Calculated properties

- Ca6LaTe8 [#225]: r²SCAN+rVV10 density of electronic states at ε_F 0.51 per eV per atom
- Ti4Ta4W3 [#12]: DFT (r2SCAN) cell volume per atom 17.0 A^3/atom
- Ca2Ag [#139]: BLYP DOS near E_F (about ±0.2 eV) 0.948 states/eV per atom, average band velocity magnitude at E_F 4.054 10⁵ m/s
- orthorhombic tungstic oxide [#60], ε_biax = -1% in the (001) plane: HSEsol (remark: doubtful) hole effective mass m_h* harmonically averaged over directions 1.665 m_e
- La3AlC3 [#51]: r²SCAN+rVV10 electric field gradient V_zz at Al -4.02 ×10²¹ V/m², electric field gradient asymmetry η at the aluminum nucleus 0.03, Al quadrupolar coupling magnitude 14.2 MHz, highest NQR transition frequency for Al 4.27 MHz
- Y2Pd4ZnSn3 [#115]: DFT (r2SCAN) R(450 nm) 39 %, R(550 nm) 46 %, R(633 nm) 56 %, R(650 nm) 59 %
- RbBi3O5 [#14]: hybrid DFT (HSE06) theoretical smallest direct band-gap energy E_g,dir 4.07 eV
- GeRuS [#31]: r²SCAN shifted to the HSE06 gap refractive index at 589 nm for light polarized along a 5.33, refractive index at 589 nm for light polarized along b 5.15, refractive index at 589 nm for light polarized along c 4.79
- Be4Si3CN8 [#5], -2.4% uniaxial strain parallel to [001]: DFT-PBEsol cell volume per atom 8.0 A^3/atom
- Cs2HgSe2 [#55]: hybrid DFT (HSE06) theoretical smallest direct band-gap energy E_g,dir 2.80 eV; vs experiment: optical gap 3.0 eV (at an unstated temperature, by diffuse reflectance, on a powder)
- Na3NiCr2S6 [#12]: DFT (r2SCAN) formation enthalpy -1.07 eV per atom
- La6NiOs2Br3 [#12]: r²SCAN+rVV10 avg. Bader vol. (La) 24.7 Å³, avg. Bader vol. (Ni) 26.8 Å³, avg. Bader vol. (Os) 32.2 Å³, avg. Bader vol. (Br) 35.6 Å³
- SnSc6Te10 [#166], ε_biax = +3% in the (0001) plane: PET-OMAD-S+D3(BJ) (machine-learned potential) strain energy E_s 12.05 meV atom⁻¹, direction-averaged in-plane stress σ_ip (positive for tension) 2.289 GPa
- zinc-blende magnesium telluride(110): r²SCAN+rVV10 valence band maximum below the vacuum level 6.11 eV
- Fm-3m Au(111) on Fm-3m K2SiF6(111): r²SCAN+rVV10 shortest distance across the interface 3.21 Å, interface dipole 0.718 eV
- vanadia (V2O5) [#12], chlorine incorporated on the oxygen sublattice, lattice site 4i, frac. coords [0.15, 0, 0.48]: hybrid DFT (HSE06) (remark: further charges may be stable) (0/+) CTL above the VBM 2.37 eV, (0/+) CTL below the CBM 0.77 eV
- BiAlCl6 [#148]: DFT-PBEsol theoretical band gap 3.15 eV
- Cu2FeGeS4 [I-42m], at 600 K: DFT (r2SCAN) κ_L along a in a single 100 nm grain 2.5 W/(m K), phonon thermal conductivity in the b direction inside one 100 nm grain 2.5 W/(m K), lattice contribution to the thermal conductivity along c within one grain of size 100 nm 2.2 W/(m K)
- YCr4Al8 [#139]: DFT (r2SCAN) total magnetic moment per atom 0.00 Bohr magnetons per atom
- SrMg2Bi2 [P-3m1], interstitial Sr, in the growth that favours it most: r²SCAN+rVV10 with HSE06 band edges (remark: further charges may be stable) formation energy ΔE_f with the Fermi level at the center of the bandgap 1.21 eV
- MgHg2S3 [#8], ordered, space group Cm: TASK strong-absorption onset (α = 10 μm⁻¹) 2.706 eV, R at 589 nm 18.84 %, real part of the complex refractive index at 589 nm 2.507, absorption index k at 589 nm 0.238, real part of the complex refractive index at 193 nm 1.811, absorption index k at 193 nm 0.308
- Y2Lu2S3O4 [#38]: DFT (r2SCAN) mean separation ⟨d⟩ between lutetium and its 4 closest neighbors 2.204 Å
- Sr2Mg4SnGe3 [#115]: DFT (r2SCAN) formation enthalpy -0.48 eV per atom
- ZnAl2GeN4 [#121], temperature: 600 K: DFT (r2SCAN) κ_L along a in a single 100 nm grain 18 W/(m K), phonon thermal conductivity in the b direction inside one 100 nm grain 18 W/(m K), lattice contribution to the thermal conductivity along c within one grain of size 100 nm 12 W/(m K)